Measurements on TaSiAs (P4/nmm) find a resistivity of 398 μΩ cm (nanostructure, 725 nm, 300 K, four-terminal resistance). We ran PBEsol with spin–orbit coupling on TaSiAs in P4/nmm and found that its resistivity at 300 K is 54 μΩ cm.
In experiments on unstrained LaO (NaCl type, Fm-3m), the resistivity is 270 μΩ cm (300 K). When NaCl-type lanthanum monoxide (-3% biaxial strain in the (001) plane) is calculated with PBEsol, the resistivity at 300 K is 13 μΩ cm.
We ran r2SCAN on NbCu2Al in P63/mmc (remark: doubtful) and found that its resistivity at 300 K is 33 μΩ cm.
We ran PBEsol with spin–orbit coupling on Ca2Ir2Cu in Immm and found that its resistivity at 300 K is 14 μΩ cm.
We ran PBEsol on barium disilicide (BaSi2) in P63/mmc and found that its resistivity at 300 K is 28 μΩ cm.
We ran PBEsol on CoPdSi in F-43m and found that its resistivity at 300 K is 6 μΩ cm.
We ran PBEsol with spin–orbit coupling on ordered Zr0.5Ti0.5Te2 in P2/m and found that its resistivity at 300 K is 57 μΩ cm.
When ZrCuGe in Pnma is calculated with r2SCAN, the resistivity at 300 K is 34 μΩ cm.
When RhCu2In in P4/mmm is calculated with r2SCAN, the resistivity at 300 K is 9 μΩ cm.
We ran PBEsol on TiWAlC in P-3m1 and found that its resistivity at 300 K is 19 μΩ cm.
We ran r2SCAN on Zr3RhIrIn3 in P-6 and found that its resistivity at 300 K is 29 μΩ cm.
When TaRh in Pnma is calculated with PBEsol, the resistivity at 300 K is 51 μΩ cm.
When LaPd5 in P6/mmm is calculated with r2SCAN, the resistivity at 300 K is 48 μΩ cm.
We ran r2SCAN on Ba2Mg16Al in R3m and found that its resistivity at 300 K is 39 μΩ cm.
When Sc3CuAl3Si2 in P-62m is calculated with PBEsol, the resistivity at 300 K is 31 μΩ cm.